Q: What does r²SCAN give for KTlSnF6 [P-31c]?
A: The field gradient Vzz (Sn) is 2.74 ×10²¹ V/m², the field gradient's asymmetry (Sn) is 0.00, the field gradient Vzz (F) is 10.9 ×10²¹ V/m² and the field gradient's asymmetry (F) is 0.09.

Task: estimate the GGA-PBEsol result for Lu2V2O7 [I-4m2].
Answer: largest atomic moment 0.77 μB, magnetisation 0.19 T, size of the spin polarisation at Fermi level 100 % and lead of parallel spins over the best other order 16 meV per magnetic atom
In experiments on Lu2V2O7 (Fd-3m), the ordered moment is 0.95 μB (powder, for V, 5 K, SQUID saturation moment per V). In experiments on Lu2V2O7 (pyrochlore, Fd-3m), the saturation moment per atom is 0.169 μB (4.2 K).

Q: What does r2SCAN+U+rVV10 give for KCaNiCl6 [C2]?
A: The field gradient Vzz (K) is -1.03 ×10²¹ V/m², the field gradient's asymmetry (K) is 0.38, the quadrupole coupling size (K) is 1.50 MHz, the highest NQR line (K) is 0.770 MHz, the field gradient Vzz (Ca) is 1.96 ×10²¹ V/m² and the field gradient's asymmetry (Ca) is 0.82.

Task: estimate the HSE result for HfIr [P4/mmm].
Answer: calculated band gap 0.00 eV

Q: What does r²SCAN give for Sr3Au4In7 [C2/m]?
A: The resistivity times mean free path along worst axis is 34.5 ×10⁻¹⁶ Ω m².

Q: What does GGA-PBEsol give for YIrInGa4 [P4/mmm]?
A: The resistivity at 300 K is 17.0 μΩ cm.

Q: What does r²SCAN give for Y3Sc2Zn3 [Immm]?
A: The bulk modulus is 62 GPa.

Task: estimate the HSE06+D3 result for C16H4Cl4N4 [P-1] (remark: doubtful).
Answer: hole mass (harmonic mean over directions) 1.343 m_e

Task: estimate the r2SCAN+rVV10 result for Ir2Si(010) (Pnma)/AlN(11-20) (P6_3mc) (remark: this method failed a lab check: work of separation).
Answer: work of separation 2.66 J/m²

Task: estimate the r²SCAN result for In(SO4)(OH) [C2/c].
Answer: mean electron effective mass 0.47 electron masses

Task: estimate the AM05 result for Y3NiAl3Ge2 [P-62m].
Answer: formation energy -0.78 eV per atom

Q: What does r²SCAN give for ordered Hf0.5Ti2.5Ru2 [P4/mmm]?
A: The nearest neighbours (Ti–Ru) is 2.64 Å and the nearest neighbours (Hf–Ti) is 2.97 Å.

Q: What does r²SCAN give for Au4InGeSb2 [Fmmm]?
A: The absorption of a small sphere in water (400 to 700 nm) is 7.1 μm²/μm³ and the absorption of a small sphere in water (700 to 1350 nm) is 2.0 μm²/μm³.

Task: estimate the r2SCAN+rVV10 result for Rb2Ag2SnTe4 [Ibam].
Answer: volume 34.5 Å³ per atom

Q: What does HSE give for Y2InAlS6 [R3]?
A: The volume is 22.2 Å³ per atom.

Q: What does r²SCAN give for Y5ScMg6 [Cmmm]?
A: The net magnetic moment is 0.02 μB per atom.

Q: What does PBEsol+D3 give for LiSr2NSe [P4/mmm]?
A: The shear modulus (Hill average) is 43.82 GPa, the Young's modulus (Hill average) is 105.4 GPa, the elastic constant C11 is 146.9 GPa, the elastic constant C12 is 28.72 GPa, the elastic constant C13 is 21.19 GPa and the elastic constant C33 is 104.8 GPa.

Q: What does r2SCAN with HSE06 band edges give for H at an interstitial site in huntite-type NdGa3(BO3)4 (in the growth that favours it most)?
A: The formation energy with Fermi level at valence band top (charge +1) is -2.04 eV and the formation energy with Fermi level at valence band top (charge -1) is 6.32 eV.

Task: estimate the r²SCAN result for Ca2Zn4GeSi3 [P-4m2].
Answer: absorption of a small sphere in water (400 to 700 nm) 9.6 μm²/μm³ and absorption of a small sphere in water (700 to 1350 nm) 6.6 μm²/μm³

Task: estimate the PBE0 result for RbCsI2Se6 [Pm] (remark: doubtful).
Answer: calculated band gap 1.47 eV

Q: What does GGA-PBEsol give for beta-BiFeO3 (remark: not the ground state; doubtful)?
A: The volume is 11.4 Å³ per atom.
In the lab, BiFeO3 (R3c) shows a volume of 12.47 Å³/atom (295 K, diffraction).

Q: What does r2SCAN+D3(BJ) give for ordered TaTe1.75S0.25 [Pm] (+3% biaxial strain in the (001) plane)?
A: The density of states within about 0.4 eV of the Fermi level is 0.520 states/eV per atom, the energy relative to the unstrained cell is 20.30 meV/atom and the mean in-plane stress, positive in tension is 4.005 GPa.

Task: estimate the HSE result for Mg2CdZn2Te5 [I-4m2].
Answer: mean electron effective mass 0.15 electron masses

Task: estimate the r2SCAN + spin-orbit coupling result for TaFe3 [R3m].
Answer: spin magnetisation 1.46 T